First-principles data

Q: What does DFT (r2SCAN) give for Cu₇Si₂ (P3̄m1)?
A: The volume is 11.7 Å³/atom.

Q: What does DFT (r2SCAN) give for Cr₅Al (Cmmm)?
A: The volume is 13.3 Å³/atom.

Task: estimate the MACE-MPA-0 (machine-learned potential) result for CaIn₃ (Pm3̄m).
Answer: volume 26.5 Å³/atom

Task: estimate the hybrid DFT (HSE06) result for TiMo₂Si₂C₅ (R3m) ((0001) biaxial strain, ε = -2%).
Answer: volume 11.3 Å³/atom

Task: estimate the DFT (r2SCAN) result for Y₂NiSn (P2₁/m).
Answer: volume 24.1 Å³/atom

Task: estimate the hybrid DFT (HSE06) result for Ca₂WO₅ (P2₁/c).
Answer: volume 12.9 Å³/atom

Task: estimate the DFT (PBEsol) result for Nb₃Ni₂AgAl₁₅ (Cm).
Answer: volume 15.8 Å³/atom

Task: estimate the DFT (r2SCAN) result for Ta₂Rh₂GaSb (I4̄2d).
Answer: volume 18.5 Å³/atom

Task: estimate the DFT (r2SCAN) result for Y₂RhPd (Fm3̄m).
Answer: volume 20.6 Å³/atom

Task: estimate the DFT (r2SCAN) result for LaYMo₂N₆ (Pm) (+1.2% [001] uniaxial strain).
Answer: volume 16.2 Å³/atom

Task: estimate the PET-OMAD-S+D3(BJ) (machine-learned potential) result for HfSiC₂ (P3m1).
Answer: volume 12.8 Å³/atom

Task: estimate the AM05 result for AgPd(IO₃)₃ (P1̄) (remark: it relaxed far from the starting structure).
Answer: volume 16.6 Å³/atom
As measured, it has a volume of 15.61 Å³/atom (173 K, diffraction).

Q: What does HSEsol give for Ca₃AgMg₂ (P4/mmm)?
A: The volume is 28.9 Å³/atom.

Q: What does DFT (r2SCAN) give for AgCuO₂ (C2/m)?
A: The volume is 12.0 Å³/atom.
As measured, AgCuO2 (R-3m) has a volume of 12.39 Å³/atom (diffraction).

Task: estimate the DFT (r2SCAN) result for HgZn₃Se₃S (R3m).
Answer: volume 23.4 Å³/atom

Q: What does r2SCAN+rVV10+SOC give for KCdP (P6₃/mmc)?
A: The volume is 27.0 Å³/atom.

Q: What does PET-OMAD-S (machine-learned potential) give for BaMg₂Si₂O₇ (C2/c)?
A: The volume is 13.1 Å³/atom.
Experimentally, it has a volume of 13.19 Å³/atom (diffraction).

Q: What does DFT (r2SCAN) give for CrCu₄Sn (F4̄3m)?
A: The volume is 13.8 Å³/atom.

Task: estimate the r2SCAN+rVV10 result for MnPo (F4̄3m).
Answer: volume 33.9 Å³/atom

Task: estimate the r2SCAN+rVV10 result for Ca₆ZrSe₈ (Fm3̄m).
Answer: volume 26.8 Å³/atom

Q: What does hybrid DFT (HSE06) give for PbSnSTe (P2₁/m)?
A: The volume is 29.8 Å³/atom.

Task: estimate the DFT (r2SCAN) result for Zr₃TiO₈ (I4̄2m) ((001) biaxial strain, ε = +0.8%).
Answer: volume 11.2 Å³/atom

Q: What does DFT (r2SCAN) give for Ca₃Pt₂Si₄ (C2/m)?
A: The volume is 21.0 Å³/atom.

Q: What does WC give for BeHgGe₂As₄ (I4̄2m)?
A: The volume is 22.3 Å³/atom.